First-principles data

crystal, symmetry, case, experimental value, theory, remark, result
I-42d CuBSe2(110)/P21/c La2SiO5(10-1) interface, -, -, -, r2SCAN+rVV10 with HSE06 band edges, -, valence offset (film less substrate) 1.92 eV; conduction offset (film less substrate) -1.98 eV
ScRh2B3, No. 63, -, -, r2SCAN meta-GGA, -, "electrons per atom (filled shells, Sc 3d) 1.7; band centre from the Fermi level (filled shells, Sc 3d) -3.21 eV; electrons per atom (filled shells, Rh 4d) 8.1; band centre from the Fermi level (filled shells, Rh 4d) -3.49 eV; electrons per atom (filled shells, B 2p) 2.5; band centre from the Fermi level (filled shells, B 2p) -4.73 eV"
Zr64Si36 glass, -, -, -, r2SCAN meta-GGA, a learned potential made the glass, density 5.75 g/cm³
K2Au2SnS4, P-1, -, -, DFT (PBE), -, formation energy -0.70 eV per atom
rutile (TiO2), -, holes, -, r2SCAN with spin–orbit coupling, -, Seebeck coefficient at 300 K (doping 1e+18 per cm³) 602 μV/K; Seebeck coefficient at 300 K (doping 1e+19 per cm³) 404 μV/K; Seebeck coefficient at 300 K (doping 1e+20 per cm³) 210 μV/K; Seebeck coefficient at 300 K (doping 1e+21 per cm³) 59 μV/K
Ti3CBi, Cmcm, (010) surface, -, r2SCAN+rVV10, -, work function 4.31 eV
RuCoGa2, Fm-3m, "(110) surface, 8.3 Å film", -, HSE12s, -, calculated band gap 0.00 eV
Hg2BeTe3, No. 36, "(110) slab, HgBeTe termination above Te, from the bulk band edges", -, r2SCAN+rVV10, -, surface electron affinity 4.31 eV
SrAuGa2Sn, No. 44, "(100) slab, 8.7 Å film", -, PBEsol+D3(BJ), -, work function 3.84 eV
Bi2Te3, No. 167, -, "Bi2Te3 (R-3m): shear modulus 18 GPa (polycrystal, 300 K, resonant ultrasound), Young's modulus 47 GPa (polycrystal, 300 K, resonant ultrasound); Bi2Te3 (alpha, rhombohedral tetradymite, R-3m): bulk modulus 32.5 GPa; Bi2Te3 (tetradymite, R-3m): density 7.7 g/cm³", r2SCAN+rVV10, -, shear modulus 9.8 GPa; Young's modulus 27.3 GPa; Poisson ratio 0.39; density 7.05 g/cm³; hydrostatic bulk modulus 41.8 GPa; universal anisotropy index 0.57
Zn9Be2Mn2As2Te10, No. 115, -, -, r2SCAN+rVV10, -, density 5.58 g/cm³; energy above competing phases 30 meV/atom; cohesive energy 2.91 eV/atom
Cs2RbGaBi2, No. 72, -, -, r2SCAN shifted to the HSE06 gap with spin–orbit coupling, -, calculated onset above band gap 0.05 eV; onset of direct absorption at 10 per μm 1.21 eV; direct absorption at 589 nm 24 per μm; efficiency of an ideal solar cell 0.5 μm thick by direct absorption 5.8 %
Sc2Ir12P7, P-6, -, -, r2SCAN meta-GGA, -, absorption of a small sphere in water (400 to 700 nm) 9.6 μm²/μm³; absorption of a small sphere in water (700 to 1350 nm) 5.2 μm²/μm³
ThOs2Si2, I4/mmm, -, -, r2SCAN meta-GGA, -, unscreened plasma energy of free electrons 4.30 eV; least unscreened plasma energy over polarisations 3.52 eV; lowest plasmon 17.77 eV; sunlight absorbed by an opaque piece 52 %; daylight through a 10 nm film 35 %; width of hyperbolic range 0.00 eV
TbZnB5O10, No. 14, -, -, HSE06 hybrid DFT, 4f levels left out, calculated least direct gap 7.36 eV
TaNb6In, Pm-3, -, -, r2SCAN meta-GGA, -, mean energy of a set of vacancies 3.33 eV